DFT results

Na$_2$TlInF$_6$ in R3, rhombohedral by SevenNet-0 (machine-learned potential) -> V/N 17.0 Å³ per atom
NiCo$_2$Si$_2$ in P3m1, trigonal by DFT (LDA) -> V/N 11.3 Å³ per atom
Sr4Nb2O9 in Immm by DFT (r2SCAN) -> V/N 15.1 Å³ per atom
eta-AuSn$_4$ in Ccce, orthorhombic, Aea2 (Aba2) before optimization by DFT (r2SCAN) -> V/N 25.5 Å³ per atom [experimental value: AuSn4 (Aea2): volume = 24.84 Å³/atom (diffraction)]
YbPtSi in Pnma by DFT (r2SCAN) -> V/N 18.2 Å³ per atom
Pd$_4$CoNi in P4/nmm, tetragonal by PET-OMat-S (machine-learned potential) -> V/N 13.9 Å³ per atom
HfTiPd6Zn4 in I4/mmm by r²SCAN+D3(BJ) -> V/N 14.5 Å³ per atom
Mg$_{11}$ZnP$_4$N$_4$ in P1, triclinic by DFT (r2SCAN) -> V/N 14.3 Å³ per atom
NbWHfC$_3$ in P3m1, trigonal by PET-MAD-S 1.6 (machine-learned potential) -> V/N 14.2 Å³ per atom
Mo$_3$SnS$_7$Se in P3m1, trigonal by DFT (LDA) -> V/N 18.2 Å³ per atom
Ta4Mo3Ir in Pmmm by DFT (r2SCAN) -> V/N 16.5 Å³ per atom
SmPtGe in Pmmn, orthorhombic by DFT (r2SCAN) -> V/N 20.1 Å³ per atom